Measured properties

- NpFe2 (Fd-3m, 24 atoms per cell, powder diffraction): volume of the conventional unit cell (experimental) 364.6 Å³, or 15.19 Å³ per atom
- GeBi12O20 (I23, 66 atoms per cell, diffraction): volume of the conventional unit cell (experimental) 1044 Å³, or 15.82 Å³ per atom
- YFe2 (Laves phase, Fd-3m, Z = 8, X-ray powder diffraction): volume of the conventional unit cell (experimental) 398.2 Å³, or 16.59 Å³ per atom
- Mg2Si (CaF2 type, Fm-3m, Z = 4, 300 K): volume of the conventional unit cell (experimental) 256.2 Å³, or 21.35 Å³ per atom
- Ba2ErTaO6 (Fm-3m, 40 atoms per cell, experimental value quoted from Mukherjee): volume of the conventional unit cell (experimental) 597.4 Å³, or 14.93 Å³ per atom
- HgIn2Te4 (I-4, Z = 2): volume of the conventional unit cell (experimental) 469.8 Å³, or 33.55 Å³ per atom
- Co2MnSn (D0_3, Fm-3m, Z = 4): volume of the conventional unit cell (experimental) 215 Å³, or 13.44 Å³ per atom
- CuH5C3SIN3 (P21/c, 56 atoms per cell, 293 K, diffraction): volume of the conventional unit cell (experimental) 768 Å³, or 13.71 Å³ per atom
- MnFe2O4 (spinel, Fd-3m, 56 atoms per cell, 298 K): volume of the conventional unit cell (experimental) 618.5 Å³, or 11.04 Å³ per atom
- In6ReO12 (R-3, hexagonal axes, Z = 3, single crystal, single-crystal X-ray diffraction): volume of the conventional unit cell (experimental) 697 Å³, or 12.23 Å³ per atom
- CsI (CsCl type, Pm-3m, 2 atoms per cell, X-ray diffraction): volume of the conventional unit cell (experimental) 96.07 Å³, or 48.04 Å³ per atom
- Ag3Sb (Pmm2, Z = 1): volume of the conventional unit cell (experimental) 75.72 Å³, or 18.93 Å³ per atom
- RbHgF3 (Pm-3m, Z = 1): volume of the conventional unit cell (experimental) 89.31 Å³, or 17.86 Å³ per atom
- YB2Ir2 (Fddd, Z = 8, diffraction): volume of the conventional unit cell (experimental) 576 Å³, or 14.40 Å³ per atom
- CdLu2Se4 (spinel, Fd-3m, 56 atoms per cell): volume of the conventional unit cell (experimental) 1521 Å³, or 27.16 Å³ per atom
- Al (Fm-3m, 4 atoms per cell, extrapolated to 0 K): volume of the conventional unit cell (experimental) 65.55 Å³, or 16.39 Å³ per atom